DFT results

At the HSE06 level, orthorhombic Ga2MnSbO8 [Cmmm, orthorhombic] shows a volume of 10 Å³/atom.
According to r2SCAN, tetragonal CoMn3Si6 [P-4c2, tetragonal] has a volume of 12 Å³/atom.
According to r2SCAN, monoclinic Ru2ZrO5 [C2/c, monoclinic] has a volume of 11 Å³/atom.
At the r2SCAN level, monoclinic InPd4Ta [C2/m, monoclinic] shows a volume of 16 Å³/atom.
At the PBEsol level, monoclinic Sc4Fe2SiGe3 [Cm, monoclinic] shows a volume of 16 Å³/atom.
According to r2SCAN, tetragonal Al5Pd4Ir [P4/mmm, tetragonal] has a volume of 14 Å³/atom.
At the SevenNet-l3i5+D3(BJ) (machine-learned potential) level, orthorhombic InBiO3 [Pmc2_1, orthorhombic] shows a volume of 15 Å³/atom. Experimentally, InBiO3 (Pna21) has a volume of 13.99 Å³/atom (diffraction).
At the r2SCAN level, monoclinic TiC2O6 [P2_1/c, monoclinic] shows a volume of 11 Å³/atom.
At the r2SCAN+rVV10 level, orthorhombic DyICl2 [Cmcm, orthorhombic] shows a volume of 28 Å³/atom.
According to PBEsol, rhombohedral AlSc2RhS6 [R-3, rhombohedral] has a volume of 18 Å³/atom.
According to SevenNet-l3i5 (machine-learned potential), trigonal Ga3PSb2 [P3m1, trigonal] (at 1 GPa) has a volume of 26 Å³/atom.
According to PBEsol, In2Al4P3Bi3 [P3m1] has a volume of 27 Å³/atom.
At the LDA level, tetragonal CuMo2Nb3 [P4/mmm, tetragonal] shows a volume of 15 Å³/atom.
At the LDA level, triclinic C32H34N2O2S2 [P-1, triclinic] (at 4.5 GPa) shows a volume of 7 Å³/atom. As measured, C32H34N2O2S2 (P-1) at ambient pressure has a volume of 9.44 Å³/atom (173 K, diffraction).
At the r2SCAN level, orthorhombic RuBi2YO8 [Cmmm, orthorhombic] shows a volume of 14 Å³/atom.
According to PBEsol, tetragonal Al2ScYN4 [I-4m2, tetragonal] has a volume of 11 Å³/atom.
According to r2SCAN+rVV10, trigonal PrCsGeI6 [P312, trigonal] has a volume of 49 Å³/atom.
According to rSCAN, RbNbO3 [P4mm] (remark: doubtful: it relaxed to a cell whose proportions differ from the given one's by over 8%) has a volume of 16 Å³/atom. When RbNbO3 (P-1) is measured, the volume is 17.27 Å³/atom (diffraction).
According to r2SCAN, monoclinic GaLi5Ge2O8 [P2_1, monoclinic] has a volume of 11 Å³/atom.
According to r2SCAN, tetragonal Ga2AgCa3 [P4/mmm, tetragonal] has a volume of 25 Å³/atom.
At the r2SCAN level, cubic InNiCoMn [F-43m, cubic] shows a volume of 14 Å³/atom.
According to PBEsol, Pb2CdSTe2 [P-3m1] has a volume of 29 Å³/atom.
At the r2SCAN level, orthorhombic CoPS [Pca2_1, orthorhombic] shows a volume of 13 Å³/atom.
At the r2SCAN level, FeCo5 [P-3m1] shows a volume of 11 Å³/atom.